Calculations on Al3 Ir2 Ta1 (space group P4/mmm) with PET-OMat-S (machine-learned potential) yield a Voigt–Reuss–Hill shear modulus of 103.5 GPa, an E_VRH of 264.0 GPa, a C11 of 358.2 GPa, a C12 of 107.4 GPa, a C13 of 140.6 GPa and a C33 of 273.5 GPa.
Calculations on Co5 Ni1 (space group P6̄2m) with PBEsol yield a plasma frequency of the majority-spin carriers of 4.7 eV, a majority-spin DOS at EF of 0.15 per eV per atom, a λ (majority spin) of 0.061, a transport e-ph coupling strength of majority-spin electrons of 0.058, an ωp for minority-spin electrons of 3.0 eV and a minority-spin density of states at the Fermi level of 0.78 per eV per atom.
When Co1 Ga1 Pr1 (Pnma) is measured, the volume is 19.17 Å³/atom (diffraction). With r2SCAN, we obtain for Co1 Ga1 Pr1 (space group Pnma) a cell volume per atom of 19.8 Å3/atom.
With r²SCAN+rVV10, we obtain for melt-quenched amorphous Si₀.₅₃C₀.₃N₀.₀₇H₀.₁ (mass density 2.502 g cm⁻³) (remark: a learned potential made the glass; this method failed its lab check; its conductivities tend to be low) an AF thermal conductivity at 600 K of 1.11 W/mK.
Calculations on Sc1 Se2 Tl1 (space group P6₃/mmc) (temperature: 300, bands: hse06, carriers: electrons, doping: 19) with phonons at Γ and the response to a field (r²SCAN+rVV10) yield a total (electronic + ionic) dielectric constant passed to AMSET of 24.9 and an effective energy of the polar optical phonons of 23 meV.
Calculations on Ga1 Mn6 V5 (space group Immm) with r2SCAN yield an on-site magnetic moment m_Ga of -0.08 μ_B.
Calculations on Ce2 Cl6 Cs1 (space group P3̄1m) with r²SCAN+U yield a Pugh ratio (K/G) of 2.68, a vl of 2.30 km s⁻¹, a shear-wave speed cs of 1.15 km s⁻¹, an average elastic wave velocity vm of 1.29 km s⁻¹, a Debye temperature θD of 112 K and a κL,min of 0.22 W/mK.
Calculations on Ge1 Nb1 Si2 Ta2 Ti3 (space group Amm2) with PET-MAD-S 1.6 (machine-learned potential) yield a cell volume per atom of 15.9 Å3/atom.